First-principles data

## Ti6ZnSb2 (P-62m, #189)
DFT-r2SCAN results
reflectance at 450 nm: 50 %
reflectance at 550 nm: 48 %
reflectance at 633 nm: 55 %
reflectance at 650 nm: 56 %

## VGa (P4/mmm)
DFT-r2SCAN results
DOS at the Fermi level: 0.50 per eV per atom

## 2H-MoSe2 (0001) surface, top layer Se, then Mo
r2SCAN+rVV10 results
γ_surf: 0.19 J/m^2

## chalcopyrite CuGaS2, +1.5% biaxial strain parallel to (001), zero out-of-plane strain
DFT-r2SCAN results
frequency of the lowest Γ-point optical mode (negative values denote imaginary frequencies): 82.35 cm⁻¹

## SrPdGa3 (I4mm, #107)
DFT-r2SCAN results
unscreened intraband plasma energy: 5.85 eV
minimum Drude plasma frequency over polarization directions: 5.36 eV
lowest plasmon frequency: 12.69 eV
LSPR quality factor −ε′/ε″ (λ = 633 nm): 1.2
solar absorptance αs (opaque): 30 %
luminous transmittance of a 10 nm thick film: 32 %

## Hf2Ru3Si4 (C2/c)
DFT-r2SCAN results
plasma frequency ωp: 1.25 eV
RMS Fermi velocity: 1.61 ×10⁵ m/s
product of resistivity and mean free path: 54.2 ×10⁻¹⁶ Ω m²
min. plasma freq.: 1.10 eV
max. plasma freq.: 1.49 eV
product of resistivity and electron mean free path along the most favourable axis: 38.8 ×10⁻¹⁶ Ω m²

## ErRuGe (Pnma, #62)
DFT-r2SCAN results
resistivity × MFP, worst axis: 28.6 ×10⁻¹⁶ Ω m²

## Rb2PtP2 (Cmcm, #63)
r2SCAN+rVV10 shifted to the HSE06 gap results
refractive index na at 589 nm: 2.82
refractive index along the b axis at 589 nm: 3.23
refractive index for 589 nm light polarised parallel to the c-axis: 4.14

## ordered Zr0.25Ti0.75N (Pm-3m, #221)
DFT-r2SCAN results
spread of the SC gap Δ(k) over the FS (r2SCAN, incl. any SOC correction): 31 %
clean-limit λL (r2SCAN, SOC-corrected where applicable): 36 nm
ξ_clean (r²SCAN, incl. spin-orbit coupling correction, if any): 33 nm
r2SCAN λ⟨ω²⟩ with spin-orbit correction where applied: 1154 meV²
ω_log (r2SCAN, with any SOC correction): 27.4 meV
depairing critical current density in the clean limit: 235 MA/cm²

## Au2HgCl2Br2 (C2)
DFT (LDA) results
me*: 0.40 m_e

## CaZnGe (P6_3/mmc, #194)
WC results
formation energy: -0.56 eV/atom

## ordered Sr0.5Ca0.5Te (P4/mmm, #123)
r2SCAN0 results
theoretical minimum vertical band gap: 3.337 eV

## RbBe2(BO3)F2 (R-3c, #167), calculated at 300 K
DFT-r2SCAN results
phonon frequency at which cumulative κ_lat reaches 50% of the total: 265 cm⁻¹
phonon frequency at which cumulative κ_lat reaches 90% of the total: 576 cm⁻¹

## LaCuS2 (P2_1/c, #14), neutral S vacancy, μ_S at the S-rich limit
DFT-r2SCAN results
defect formation enthalpy ΔHf: 3.68 eV

## Ca5Ga (P4/mmm)
MACE-MPA-0 (machine-learned potential) results
frequency of the lowest Γ-point optical mode (negative values denote imaginary frequencies): 56.08 cm⁻¹

## NaAl(AsO4)F (C2/c)
DFT-r2SCAN results
conduction-band density-of-states effective mass: 0.48 m_e
effective density of states in the conduction band at 300 K: 8.4e+18 cm⁻³
energy distance from the lowest conduction band to the next: 1.38 eV
effective hole mass: 3.1 m_e
m*_DOS,h: 3.2 m_e
effective DOS Nv (T = 300 K): 1.4e+20 cm⁻³

## BiSbSSe2 (Cm, #8)
GAM results
me*: 0.20 m_e

## ordered BaIn0.5Ga1.5 (Fmmm, #69)
DFT-r2SCAN results
resistivity × MFP, worst axis: 75.6 ×10⁻¹⁶ Ω m²

## KCdAsCl6 (P312, #149)
r2SCAN+rVV10 shifted to the HSE06 gap results
zero-frequency electronic refractive index: 1.91
electronic dielectric constant: 3.67
real refractive index (589 nm): 1.98
zero-frequency electronic birefringence Δn(0): 0.023
optical anisotropy Δn (589 nm): 0.029
Abbe number: 19

## monoclinic ZrO2 (P2_1/c, #14), N-N pair (N_O–N_O)
DFT-r2SCAN results
remark: N_O–N_O(+6) may not be converged
(6+/4+) level relative to the valence band maximum: -0.24 eV

## InSbO4 (I4_1md, #109)
DFT-r2SCAN results
energy above hull (E_hull): 39 meV per atom
E_coh: 4.40 eV/atom
volumetric mass density: 6.78 g cm⁻³
SOC-corrected formation energy: -1.676 eV/atom
experimental value: InSbO4 (tetragonal, P42/mnm): density 6.89 g/cm³ (calculated from lattice parameters)

## Rh2PtSb (Immm, #71)
DFT-r2SCAN results
absorptive part of the interband relative permittivity at 0.5 eV: 44
absorptive part of the interband relative permittivity at 0.75 eV: 38
absorptive part of the interband relative permittivity at 1 eV: 34
absorptive part of the interband relative permittivity at 1.25 eV: 39
absorptive part of the interband relative permittivity at 1.5 eV: 36
absorptive part of the interband relative permittivity at 2 eV: 25

## ZrTaNb4 (C2/m, #12)
DFT-r2SCAN results
reflectance at 450 nm: 52 %
reflectance at 550 nm: 52 %
reflectance at 633 nm: 57 %
reflectance at 650 nm: 59 %

## Ba2YInTe5 (Cmc2_1, #36)
HSEsol results
lattice parameter along the a axis: 4.507 Å
b: 20.065 Å
unit-cell parameter c: 14.066 Å
experimental value: a = 4.514, b = 20.087, c = 14.093 Å (153 K, diffraction, on the paper's own axes)

## Cd6ZnSe7 (R3m, #160)
DFT-r2SCAN results
frequency of the lowest Γ-point optical mode (negative values denote imaginary frequencies): 19.08 cm⁻¹
isotropic average of the lattice thermal conductivity tensor at 300 K: 4.747 W/m·K
phonon thermal conductivity perpendicular to the c-axis at 300 K: 4.668 W/m·K
lattice thermal conductivity κL along c at 300 K: 4.904 W/m·K
isotropic average of the lattice thermal conductivity tensor at 300 K in the absence of isotopic disorder: 4.849 W/m·K

## Cs2SiO2(OH)2 (P-1)
DFT-r2SCAN results
energy above hull (E_hull): 47 meV per atom
E_coh: 4.46 eV/atom
volumetric mass density: 3.92 g cm⁻³

## Zr2Sn3S10 (P-3m1, #164)
HSE06+D3(BJ) results
frequency of the lowest Γ-point optical mode (negative values denote imaginary frequencies): 19.55 cm⁻¹

## In0.492Ga0.508P (F-43m), random alloy
r2SCAN+rVV10 results
ΔH_mix: 21.8 meV per atom
mixing enthalpy interaction parameter: 0.174 eV per shared site
volumetric mass density: 4.51 g cm⁻³
deviation from Vegard's law, (V − V_Vegard)/V_Vegard: -0.2 %

## YBS3 (P2_1/c, #14)
DFT-r2SCAN results
me*: 1.10 m_e

## HgCoV2O7 (C2, #5)
r2SCAN+U results
electron effective mass me* at 15° to [101]: 1.1 m_e
electron mass parallel to the b-axis: 1.2 m_e
electron effective mass me* at 7° to [10−1]: 2.7 m_e

## Y4GeO8 (110) surface (Pnma, #62), top layer O, then YO, O and 2 O
DFT-r2SCAN results
Δz of surface O (positive away from the slab center): -0.05 Å

## thortveitite-type Zn2P2O7, In substituting for Zn
r2SCAN with HSE06 band edges results
(+/-) level relative to the valence band maximum: 4.66 eV
(+/-) level's depth below the conduction band minimum: 1.27 eV